Compound; Symmetry; System; Functional; V/N [Å³ per atom]; measured
AgVGe; #129; -; PBEsol; 16; -
KAlTe2; #84; -3% equibiaxial strain in (001); PBEsol; 44; -
C13H5F5O2; #4; -; r2SCAN+rVV10; 10; -
3R-MoSe2; -; +1.5% [1-100] uniaxial strain; HSE06+D3; 20; -
VIrSi; #216; -; r2SCAN; 16; -
Y3O3BrF2; #164; -; r2SCAN+rVV10; 16; -
Cs2RbYBr6; P21/c; -; r2SCAN+rVV10; 40; -
NbCoSn; P-62m; -; PBEsol; 16; NbCoSn (F-43m): volume = 17.57 Å³/atom (diffraction)